Computed values

Task: estimate the PBEsol+DMFT result for WRu2Ni (P4/mmm).
Answer: electronic heat capacity coefficient γ 6.556 mJ/(mol K²)

Task: estimate the r2SCAN result for CuSc$_{6}$Se$_{5}$ (C2/m).
Answer: energy above hull 2 meV/atom, cohesive energy 4.96 eV/atom, states at Fermi level 0.28 per eV per atom, unenhanced Sommerfeld coefficient 7.9 mJ/(mol K²) and density 4.97 g/cm³

Task: estimate the r2SCAN result for La3Ag3Ga2 (Cmcm).
Answer: energy above hull 58 meV/atom, cohesive energy 3.70 eV/atom, states at Fermi level 0.99 per eV per atom, unenhanced Sommerfeld coefficient 18.64 mJ/(mol K²) and density 7.24 g/cm³

Q: What does r2SCAN give for RaN$_{2}$ (C2/c)?
A: The energy above hull is 0.0 meV/atom, the cohesive energy is 4.22 eV/atom, the states at Fermi level is 0.16 per eV per atom, the unenhanced Sommerfeld coefficient is 1.11 mJ/(mol K²), the density is 6.92 g/cm³ and the formation energy with spin-orbit coupling is -0.534 eV/atom.

Task: estimate the PBEsol+DMFT result for Hf$_{2}$Mo (Cmcm) (on the lattice of Ta2Mo).
Answer: electronic heat capacity coefficient γ 9.180 mJ/(mol K²)

Q: What does r2SCAN give for YFe2Ge2 (I4/mmm)?
A: The vibrational entropy (50 K) is 12.5 J/(mol K), the vibrational entropy (100 K) is 48.0 J/(mol K), the vibrational entropy (200 K) is 112.5 J/(mol K), the vibrational entropy (298 K) is 157.5 J/(mol K), the vibrational entropy (600 K) is 241.5 J/(mol K) and the vibrational entropy (1000 K) is 304.5 J/(mol K).

Task: estimate the r2SCAN result for Ni$_{3}$Pt$_{4}$Al$_{2}$ (C2/m).
Answer: energy above hull 64 meV/atom, cohesive energy 5.44 eV/atom, states at Fermi level 0.68 per eV per atom, unenhanced Sommerfeld coefficient 14.40 mJ/(mol K²), density 14.01 g/cm³ and formation energy with spin-orbit coupling -0.552 eV/atom

Q: What does r²SCAN+rVV10 give for rock-salt ScSb (Fm-3m)?
A: The energy above hull is 0.0 meV/atom, the cohesive energy is 4.64 eV/atom, the states at Fermi level is 0.15 per eV per atom, the unenhanced Sommerfeld coefficient is 0.68 mJ/(mol K²), the density is 5.50 g/cm³ and the formation energy with spin-orbit coupling is -1.132 eV/atom.
Measurements on it find a cohesive energy of 4.01 eV per atom (heats of formation) and a formation enthalpy of -224 kJ/mol (298 K, direct synthesis calorimetry).

Task: estimate the PBEsol+DMFT result for Co2Au2CuSb (P-6m2).
Answer: electronic heat capacity coefficient γ 34.248 mJ/(mol K²)

Task: estimate the PET-MAD, harmonic, at constant volume, on a structure that the potential relaxed and DFT didn't result for Mg$_{4}$BAsSe$_{4}$ (Cmc2$_{1}$).
Answer: harmonic heat capacity at 298 K by a learned potential 224 J/(mol K)

Task: estimate the PBEsol+DMFT result for the Zr$_{4}$CrZn$_{3}$(110) surface (P4/mmm) (4.6 Å film).
Answer: electronic heat capacity coefficient γ 18.872 mJ/(mol K²)

Q: What does r2SCAN give for BaZn$_{3}$ (R-3m)?
A: The energy above hull is 14 meV/atom, the cohesive energy is 1.84 eV/atom, the states at Fermi level is 0.56 per eV per atom, the unenhanced Sommerfeld coefficient is 5.28 mJ/(mol K²) and the density is 5.67 g/cm³.